hexagonal BaIr3Ga2 (P6/mmm) by r2SCAN meta-GGA → ε_2 at 0.5 eV excluding the intraband (Drude) term 17, ε_2 at 0.75 eV excluding the intraband (Drude) term 32, ε_2 at 1 eV excluding the intraband (Drude) term 52, ε_2 at 1.25 eV excluding the intraband (Drude) term 49, ε_2 at 1.5 eV excluding the intraband (Drude) term 21, ε_2 at 2 eV excluding the intraband (Drude) term 13
trigonal TlZnScCl6 (P-31c) by r²SCAN+rVV10 → mean atoms-in-molecules (AIM) basin volume for Tl 32.8 Å^3, mean atoms-in-molecules (AIM) basin volume for Zn 10.3 Å^3, mean atoms-in-molecules (AIM) basin volume for Sc 9.6 Å^3, mean atoms-in-molecules (AIM) basin volume for Cl 31.1 Å^3
tetragonal CaScMgPt2 (I-4m2) by r2SCAN meta-GGA → average imaginary part of the interband relative permittivity (800–2500 nm) 25
orthorhombic Cu2ZnGeS4 by r2SCAN meta-GGA → 1D u_rms(Cu) at 298 K 0.116 Å, 1D u_rms(Zn) at 298 K 0.104 Å, 1D u_rms(Ge) at 298 K 0.083 Å, 1D u_rms(S) at 298 K 0.089 Å
NbN (100) [Fm-3m] on top of Bi2Te2S (0001) [R-3m] by r²SCAN+rVV10 → shortest interatomic distance across the interface 3.09 Å
rhombohedral CaInF3 (R3m) by r2SCAN meta-GGA → Ca-site V_zz 1.66 ×10²¹ V/m², asymmetry parameter of the electric field gradient at Ca 0.00, unsigned quadrupole coupling constant (QCC) of Ca 1.64 MHz, max. NQR freq. (Ca) 0.351 MHz, In-site V_zz -13.6 ×10²¹ V/m², asymmetry parameter of the electric field gradient at In 0.00
fluorite-type LuH2 (Fm-3m), +3% shear strain between [001] and [110] by DFT (PBEsol) → calculated energy band gap 0.0 eV; vs experiment: unstrained LuH2 (Fm-3m): band gap 0 eV (a metal, no gap)
orthorhombic Ti5Pd6Cu (Immm) by r2SCAN meta-GGA → net spin moment 0.0 μB/atom
tetragonal Cu2Al3 (I4/mmm) by r2SCAN meta-GGA (remark: without LO-TO splitting) → highest optical phonon frequency at Γ 277 cm^-1
NiZnGa4 (I4/mcm) by r2SCAN meta-GGA (remark: metallic, and in good metals electrons carry most of the heat) → ratio of bulk to shear moduli (K/G) 2.46, v_l 4.52 km/s, transverse elastic wave velocity v_t 2.32 km/s, average elastic wave velocity v_m 2.60 km/s, Θ_D 312 K, minimum lattice thermal conductivity 0.83 W m-1 K-1
Ca2GeS4 (Ama2) by r2SCAN meta-GGA → shear modulus G 19.3 GPa, elastic modulus (E) 50.0 GPa, Poisson's ratio ν 0.29, mass density 2.87 g/cm3, bulk modulus under hydrostatic loading 39.8 GPa, A_U 0.36; vs experiment: Ca2GeS4 (orthorhombic, Pnma): density 2.66 g/cm³ (calculated from X-ray cell)
DyFe2Ge2 (I4/mmm) by r2SCAN meta-GGA → average iron spin moment with its induced spin polarisation included 2.63 μ_B
CuCdSi3As5 (Cc) by r²SCAN+rVV10 → net spin moment 0.0 μB/atom
triclinic BiFeOTe2 (P1) by r2SCAN meta-GGA → net spin moment 0.0 μB/atom
orthorhombic Lu2WO6 (P212121), substitutional N impurity at the O site, 4a (0.18, 0.64, 0.82) by r²SCAN with HSE06 band edges (remark: further charges may be stable) → number of unpaired electrons per defect of charge +3 2, number of unpaired electrons per defect of charge +2 1, number of unpaired electrons per defect of charge +1 0.00, number of unpaired electrons per defect of charge 0 1, number of unpaired electrons per defect of charge -1 0.00
pekovite (SrSi2B2O8), (001) surface plane, terminated by 2 O, with SrB2O beneath by r2SCAN meta-GGA → surface energy σ 0.9 J/m^2
tetragonal TaAgZn2 (P4/mmm) by r2SCAN meta-GGA → Ta-site V_zz 19.0 ×10²¹ V/m², asymmetry parameter of the electric field gradient at Ta 0.00, unsigned quadrupole coupling constant (QCC) of Ta 1457 MHz, max. NQR freq. (Ta) 312 MHz, Ag-site V_zz 3.06 ×10²¹ V/m², asymmetry parameter of the electric field gradient at Ag 0.00
antiperovskite Mn4N by r2SCAN meta-GGA → a-axis lattice constant 3.984 Å, mass density 6.139 g/cm3, mean nearest-neighbor separation 2.157 Å, minimum first-shell distance around Mn 1.992 Å, longest Mn–neighbour distance in the first coordination sphere 2.817 Å; vs experiment: a = 3.857 Å (perovskite), density 6.789 g/cm³ (X-ray density)
rhombohedral Bi2S2Se (R-3m), +0.8% [1-100] uniaxial strain by PET-OMat-S+D3(BJ) (machine-learned potential) → cell volume per atom 27 Å^3/atom
SrZn2(AsO4)2 (P21/c), Mn on Zn's site, site 4e at 0.43 0.07 0.72 by r²SCAN with HSE06 band edges (remark: further charges may be stable) → (1+/2+) thermodynamic transition level above the valence band edge 1.06 eV, (1+/2+) thermodynamic transition level below the conduction band edge 4.01 eV, (1-/1+) thermodynamic transition level above the valence band edge 3.41 eV, (1-/1+) thermodynamic transition level below the conduction band edge 1.66 eV
hexagonal K3Na2AuP2 (P63/mmc) by r²SCAN+rVV10 → mean atoms-in-molecules (AIM) basin volume for K 23.3 Å^3, mean atoms-in-molecules (AIM) basin volume for Na 12.5 Å^3, mean atoms-in-molecules (AIM) basin volume for Au 36.0 Å^3, mean atoms-in-molecules (AIM) basin volume for P 47.6 Å^3
orthorhombic CSi4 (Imm2) by HSE06 hybrid DFT → DOS near E_F (about ±0.2 eV) 0.037 states/eV per atom
tetragonal LaRhAuGe2 (P4/nmm) by r2SCAN meta-GGA → real relative permittivity (n² − k²) at 633 nm -2.1, imaginary part of the dielectric constant at a wavelength of 633 nm 13
EuSc2Se4 (Pnma) by r²SCAN shifted to the HSE06 gap → calculated onset energy in excess of the band gap E_g 0.00 eV, optical absorption coefficient for vertical transitions at a wavelength of 589 nm 13 per μm, photovoltaic efficiency limit of a 0.5 μm film from direct optical transitions 32.2 %